First-principles data

* PrRhTl4Pb in P4/mmm: a learned potential, quasi-harmonic to first order, on a structure that the potential relaxed and DFT didn't direction-averaged linear CTE at 300 K (MLIP) 17.6 ppm/K, mean Grüneisen constant at 300 K using a machine-learned force field 2.24, constant-volume temperature derivative of pressure at 300 K from a machine-learned force field 3.71 MPa/K, a-axis CTE at 300 K (MLIP) 17.1 ppm/K, b-axis CTE at 300 K (ML potential) 17.1 ppm/K, αc (300 K, MLIP) 18.6 ppm/K
* ordered SnS1.25Se0.75 in R3m, -1.5% uniaxial strain along [1-100]: DFT-LDA theoretical smallest direct gap 0.347 eV [experiment: unstrained SnS1.25Se0.75 (alloy, P-3m1): optical gap = 1.71 eV (300 K, piezoreflectance)]
* zinc-blende AlAs in F-43m, at 1 GPa: DFT (PBEsol) theoretical E_gap 1.3 eV [experiment: AlAs (zincblende, F-43m) at ambient pressure: band gap = 2.15 eV (300 K, indirect, excitonic gap, photoluminescence)]
* HfNb4MoSn2 in P-4m2: PBEsol with the coupling to phonons Sommerfeld constant γ 83.70 mJ/(mol K²)
* layered hexagonal MgMoN2, at 12 GPa: HSE06@PBE theoretical E_gap 1.5 eV
* LaAl2Ge2 in P-3m1, +1% uniaxial strain along [0001]: DFT (PBEsol) average volume per atom 22 A^3/atom [experiment: unstrained LaAl2Ge2 (P-3m1): volume = 22.43 Å³/atom (diffraction)]
* cubic perovskite BaNbO3 in Pm-3m: DFT (r2SCAN) lowest plasma energy Ep over electric-field directions 4.67 eV, solar-weighted absorptance of a planar surface 38 %, visible light transmission (VLT) at 200 nm film thickness 45 %
* β-Ag2MoO4: hybrid DFT (HSE06) theoretical E_gap 3.6 eV [experiment: optical gap = 3.38 eV (the highest of five samples, the lowest being 3.30 eV, at an unstated temperature, by diffuse reflectance, on a powder)]
* Pt2RhO6 in Pnnm: a test of r2SCAN's magnetic order (no splitting calculated) average altermagnetic splitting ⟨ΔE⟩ from HSE06 0.000 eV
* GeF2 in P212121, compare: mixture: DFT (PBE) volume per atom (PBE) 18.88 A^3/atom, formation energy (DFT-PBE) -2.092 eV/atom [experiment: volume = 16.73 Å³/atom (diffraction), formation enthalpy = -157.35 kcal/mol (298 K)]
* TaW3 in Pm-3m: MACE-MPA-0 (machine-learned potential) lowest q = 0 optical phonon frequency ν_opt (minus sign if imaginary) 35.10 cm^-1
* CaBeSi in P63/mmc: DFT (r2SCAN) net spin moment 0.0 μB per atom
* Zr3TiNi4Sn4 in P-43m: DFT (PBE) hole effective mass (harmonic mean over directions) 0.693 m₀, G_VRH 72.11 GPa, VRH-averaged elastic modulus E 180.9 GPa, ω_max(Γ) of the simulation cell 233.5 cm^-1, Poisson's ratio (Hill) 0.255, speed of sound (longitudinal, polycrystalline) 5.383 km/s
* AgBe2InTe4 in I-4: DFT (r2SCAN) theoretical density 5.64 g/cm3, ΔE vs. competing phases 27 meV atom⁻¹, cohesive energy of the solid 3.14 eV/atom
* LuInSe2 in R-3m: r2SCAN+rVV10 E_f -1.4 eV/atom
* NbV(BO3)2 in P-1: r2SCAN+U theoretical density 4.40 g/cm3, ΔE vs. competing phases 51 meV atom⁻¹